Simulation summary

1. orthorhombic ordered Mg₀.₅Zn₀.₅O (Cmmm, #65), biaxially strained by -1.5% in the (001) plane: PET-OMAD-S (machine-learned potential) volume 12.2 Å³/atom
2. trigonal InAl₂N₃ (P3m1, #156): PBEsol volume 12.1 Å³/atom
3. LuNi0.5Cr0.5O3 (Pnma), random alloy: r²SCAN+U volume 10.5 Å³/atom
4. rhombohedral RbNaMo₂O₄ (R3̄m, #166): r²SCAN+U volume 13.2 Å³/atom
5. monoclinic Ir₃Ni₇ (C2/m, #12): SevenNet-l3i5 (machine-learned potential) volume 11.9 Å³/atom
6. orthorhombic SrPd₃Si₂ (Imma, #74): r²SCAN volume 17.5 Å³/atom
7. cubic antiperovskite Mg₃AsN: HSE06 volume 14.9 Å³/atom
8. orthorhombic ordered In₀.₁₈₇₅Ga₀.₈₁₂₅ (Pmm2, #25): r²SCAN volume 19.9 Å³/atom
9. monoclinic Mg₂CdZnTe₄ (Cm, #8), ε_[010] = -0.75%, uniaxial: r²SCAN volume 32.7 Å³/atom
10. rhombohedral K₂MgC₂O₆ (R3̄m, #166): vdW-DF3-opt2 volume 11.9 Å³/atom
11. rhombohedral YScO₂ (R3̄m, #166): HISS volume 16.6 Å³/atom
12. monoclinic Na₅Ca₂Al(PO₄)₄ (Cc, #9): r²SCAN volume 12.5 Å³/atom; vs experiment: volume 12.64 Å³/atom (diffraction)
13. cubic Fr₂YbAgBr₆ (Fm3̄m, #225): r²SCAN+rVV10 volume 34.3 Å³/atom
14. monoclinic Na₂Ga₂OSe₃ (C2, #5), ε_[010] = +0.5%, uniaxial: r²SCAN volume 22.3 Å³/atom
15. orthorhombic K₂CdSn (Cmcm, #63): r²SCAN volume 37.9 Å³/atom
16. trigonal SrSiTeO₆ (P312, #149): r²SCAN volume 12.8 Å³/atom